Calculated properties

1. MnO(OH) [Pc, monoclinic]: DFT (r2SCAN) volume per atom 8.2 Å3/atom [expt.: MnO(OH) (Pnma): volume 8.72 Å³/atom (diffraction)]
2. Pr3Pt2P [Cmmm, orthorhombic]: DFT (r2SCAN) volume per atom 25.5 Å3/atom
3. TaWMoP3 [P3m1]: SevenNet-0 (machine-learned potential) volume per atom 15.0 Å3/atom
4. Al3Ag [Pm-3m, cubic]: PET-OMAD-S (machine-learned potential) volume per atom 16.3 Å3/atom
5. LuRuGe [Pnma, orthorhombic]: DFT (PBE) volume per atom 18.2 Å3/atom [expt.: volume 17.81 Å³/atom (diffraction)]
6. rock-salt TiC: DFT (PBE) volume per atom 10.2 Å3/atom [expt.: volume 10.13 Å³/atom (diffraction)]
7. ordered Ga0.5Al0.5S [P3m1, trigonal]: rev-vdW-DF2 volume per atom 21.9 Å3/atom
8. ordered Zr0.5Ti0.5O2 [I-42m, tetragonal], spin-unpolarized: DFT (r2SCAN) volume per atom 10.5 Å3/atom